{"compound": "barium zinc oxysulfide", "space_group": "P3m1", "method": "r²SCAN+SOC", "r2SCAN gap with the coupling [eV]": 2.67, "experiment": "BaZnOS (Cmcm): optical gap 3.9 eV (give or take 0.3, at an unstated temperature, by diffuse-reflectance spectroscopy)"}
{"compound": "CsHf₂P₃", "space_group": "P-3m1", "method": "r²SCAN+rVV10", "density [g/cm³]": 6.96, "energy above competing phases [meV/atom]": 63, "cohesive energy [eV/atom]": 5.26, "states at Fermi level [per eV per atom]": 0.19}
{"compound": "CaZnAs₂", "space_group": "P4/nmm", "method": "r2SCAN", "resistivity times mean free path along worst axis [×10⁻¹⁶ Ω m²]": 247}
{"compound": "Cu3SeBr2", "space_group": "Imm2", "method": "r²SCAN with the coupling to phonons", "Sommerfeld coefficient γ in r2SCAN, with any correction for spin-orbit coupling [mJ/(mol K²)]": 9.36}